First-principles data

r2SCAN meta-GGA gives the (210) surface of cubic SrZrO3 in Pm-3m (ending in ZrO2 over SrO, from the bulk band edges) a surface ionization energy of 5.46 eV.

r2SCAN meta-GGA predicts that NiCu₅ in Cmmm has an elastic constant (C44) of 103 GPa, an elastic constant (C55) of 96.9 GPa and an elastic constant (C66) of 98.8 GPa.

r2SCAN+rVV10 gives dicesium neptunate (Cs₂NpO₄) in I4/mmm a calculated band gap of 1.66 eV.

r2SCAN meta-GGA predicts that Ga₂AlBN₄ in P4̄2m (applied [100]–[001] shear of +2.25%) has an energy relative to the unstrained cell of 3.027 meV/atom and a shear stress of 4.447 GPa.

r2SCAN meta-GGA gives Ca₃Ni₂Si₄ in C2/m a bulk modulus of 74 GPa.

r2SCAN meta-GGA predicts that Cu₁₃Si₂ in P1̄ has an elastic constant (C11) of 259 GPa, an elastic constant (C12) of 110 GPa, an elastic constant (C13) of 128 GPa, an elastic constant (C22) of 277 GPa, an elastic constant (C23) of 100 GPa and an elastic constant (C33) of 259 GPa.

PBEsol+DMFT at 600 K with a fixed double counting predicts that ScCoIn₂ in Fm3̄m (double counting: fixed, bands: pbesol, kelvin: 600) has a magnetic ions' share of the states at the poorer edge of the gap by DMFT, taken as 0 if there is no gap or a wide band sets it of 0.00 %.

r2SCAN+rVV10 predicts that inverse perovskite Ba₃GeO in Pnma has a calculated band gap of 0.44 eV. As measured, Ba3GeO (Pnma) has an optical gap of 0.58 eV (at an unstated temperature, by diffuse reflectance, on a polycrystal).

DFT (PBEsol) predicts that neutral gallium on the chromium site (GaCr) in CrGa₃ in P4₂/mnm (Ga-rich case, periodic cell with 32 atoms) has a defect formation energy of 1.38 eV.

HSE06 hybrid DFT gives selenium-site fluorine (FSe) in BaGa₂Se₄ in Cccm (Wyckoff position 8l (0.24, 0.91, 0)) (remark: further charges may be stable) a transition level above valence band (+1/-1) of 2.10 eV and a transition level below conduction band (+1/-1) of 0.71 eV.

r2SCAN+rVV10 shifted to the HSE06 gap gives C₅H₇BClNO₂ in Pc a refractive index at 589 nm (at 53° from a) of 1.68, a refractive index at 589 nm (along b) of 1.74 and a refractive index at 589 nm (at 37° from c) of 1.84.

HSE06 hybrid DFT predicts that PrLuO₃ perovskite (remark: 4f levels left out) has a calculated band gap of 6.17 eV.

r2SCAN meta-GGA predicts that Pd₆AlSn₂ in P6̄2m has a plasma frequency of 5.39 eV, a rms Fermi velocity of 7.50 ×10⁵ m/s, a resistivity times mean free path of 13.3 ×10⁻¹⁶ Ω m², a lowest plasma frequency of 5.30 eV, a highest plasma frequency of 5.55 eV and a resistivity times mean free path along best axis of 11.6 ×10⁻¹⁶ Ω m².

r2SCAN+rVV10 predicts that the (100) face of K₂CdGeSe₄ in Pca2₁ has a surface energy of 0.44 J/m².

r2SCAN+U predicts that Sr₂Mn(BO₃)₂ in C2/m has a rms displacement along one axis at 298 K (Sr) of 0.083 Å, a rms displacement along one axis at 298 K (Mn) of 0.080 Å, a rms displacement along one axis at 298 K (B) of 0.075 Å and a rms displacement along one axis at 298 K (O) of 0.091 Å.

r2SCAN with HSE06's shift predicts that Te₇₃Ge₁₉Se₈ glass (remark: a learned potential made the glass) has a refractive index at 1550 nm of 4.098.

r2SCAN meta-GGA predicts that Ag₄GaAl₂ in P3m1 has an elastic constant (C11) of 135 GPa, an elastic constant (C12) of 86.8 GPa, an elastic constant (C13) of 69.3 GPa, an elastic constant (C33) of 173 GPa, an elastic constant (C44) of 31.0 GPa and an elastic constant (C14) of 0.5 GPa.

HSE06 + spin-orbit coupling gives Ga₃PTe₃ in Cm a undoped Seebeck coefficient (300 K) of -281 μV/K, a undoped Seebeck coefficient (600 K) of -180 μV/K and a undoped Seebeck coefficient (900 K) of -151 μV/K.

r2SCAN+rVV10 predicts that ordered Cd₀.₅Zn₀.₅Se in I4̄2d has a mean Bader charge (Cd) of 0.81 e, a mean Bader charge (Zn) of 0.83 e and a mean Bader charge (Se) of -0.82 e.

r2SCAN meta-GGA gives Dy2O2S in P-3m1 a field gradient Vzz (O) of -1.58 ×10²¹ V/m², a field gradient's asymmetry (O) of 0.00, a quadrupole coupling size (O) of 0.981 MHz, a highest NQR line (O) of 0.294 MHz, a field gradient Vzz (S) of 1.63 ×10²¹ V/m² and a field gradient's asymmetry (S) of 0.00.

r2SCAN meta-GGA predicts that the (101̄0) face of potassium chromium disulfide (KCrS₂) in P3̄m1 (12.4 Å thick layer) has a surface electron affinity of 3.13 eV.

r2SCAN meta-GGA predicts that Hf migration by the interstitial mechanism in YOF in R-3m (rhombohedral, charge +2, unpaired electrons: 2) (remark: If the spin changes on the way, to 0 unpaired electrons, the barrier in r2SCAN could be as low as 3.91 eV) has a migration barrier (within the (0 0 1) plane) of 4.03 eV and a upper bound on the migration barrier (in all three dimensions) of 4.58 eV.

r2SCAN meta-GGA predicts that orthorhombic perovskite potassium cadmium trifluoride has a vibrational free energy (50 K) of 35 meV/atom, a vibrational free energy (100 K) of 31 meV/atom, a vibrational free energy (200 K) of 12 meV/atom, a vibrational free energy (298 K) of -18 meV/atom, a vibrational free energy (600 K) of -150 meV/atom and a vibrational free energy (1000 K) of -384 meV/atom.

r2SCAN meta-GGA gives NiCu₃ in Imm2 (remark: metallic, and in good metals electrons carry most of the heat) a bulk over shear modulus of 2.91, a longitudinal sound speed of 5.30 km/s, a transverse sound speed of 2.57 km/s, a mean sound speed of 2.89 km/s, a Debye temperature of 385 K and a minimum lattice thermal conductivity of 1.2 W/(m K).